{"compound": "AgLa3Y2", "space_group": "P4/mmm", "method": "SevenNet-0 (machine-learned potential)", "elastic stiffness constant C44 [GPa]": 3.69, "polycrystalline Poisson's ratio ν (Hill average)": 0.433, "polycrystalline longitudinal elastic wave velocity v_l [km/s]": 2.730, "S-wave velocity of the polycrystalline material [km/s]": 0.940, "Debye temperature (elastic) [K]": 99.10}
{"compound": "CsLiSe", "space_group": "P-6m2, no. 187", "method": "MACE-MPA-0 (machine-learned potential)", "elastic stiffness constant C44 [GPa]": 7.85, "polycrystalline Poisson's ratio ν (Hill average)": 0.240, "polycrystalline longitudinal elastic wave velocity v_l [km/s]": 3.013, "S-wave velocity of the polycrystalline material [km/s]": 1.761, "Debye temperature (elastic) [K]": 184.2}
{"compound": "CdScSbS", "space_group": "R3m", "method": "MACE-MPA-0 (machine-learned potential)", "elastic stiffness constant C44 [GPa]": 11.30, "polycrystalline Poisson's ratio ν (Hill average)": 0.391, "polycrystalline longitudinal elastic wave velocity v_l [km/s]": 3.238, "S-wave velocity of the polycrystalline material [km/s]": 1.371, "Debye temperature (elastic) [K]": 147.0}
{"compound": "hexagonal close-packed Tm", "method": "r2SCAN", "elastic stiffness constant C44 [GPa]": 33.0, "elastic stiffness constant C66 [GPa]": 30.8, "experiment": "C44 28.2 GPa (ultrasonic velocities at room temperature)"}
{"compound": "Mg2Pt9Ir", "space_group": "P4/mmm, no. 123", "method": "HSE06", "remark": "doubtful", "elastic stiffness constant C44 [GPa]": 119.7, "largest atomic spin magnetic moment [Bohr magnetons]": 1.188, "polycrystalline Poisson's ratio ν (Hill average)": 0.322, "polycrystalline longitudinal elastic wave velocity v_l [km/s]": 4.264, "S-wave velocity of the polycrystalline material [km/s]": 2.186, "Debye temperature (elastic) [K]": 295.2}
{"compound": "Sc3PtNi2", "space_group": "P4/mmm, no. 123", "method": "MACE-MPA-0 (machine-learned potential)", "elastic stiffness constant C44 [GPa]": 44.10, "polycrystalline Poisson's ratio ν (Hill average)": 0.331, "polycrystalline longitudinal elastic wave velocity v_l [km/s]": 4.833, "S-wave velocity of the polycrystalline material [km/s]": 2.431, "Debye temperature (elastic) [K]": 318.0}
{"compound": "Cd2Hg2STe3", "space_group": "P3m1, no. 156", "method": "r2SCAN", "elastic stiffness constant C44 [GPa]": 10.96, "polycrystalline Poisson's ratio ν (Hill average)": 0.366, "polycrystalline longitudinal elastic wave velocity v_l [km/s]": 2.999, "S-wave velocity of the polycrystalline material [km/s]": 1.377, "Debye temperature (elastic) [K]": 144.1}
{"compound": "Ga4PAs2Sb", "space_group": "R3m, no. 160", "method": "PBEsol", "elastic stiffness constant C44 [GPa]": 34.78, "polycrystalline Poisson's ratio ν (Hill average)": 0.263, "empirically predicted hardness H_V [GPa]": 5.616, "polycrystalline longitudinal elastic wave velocity v_l [km/s]": 4.737, "S-wave velocity of the polycrystalline material [km/s]": 2.688, "Debye temperature (elastic) [K]": 310.9}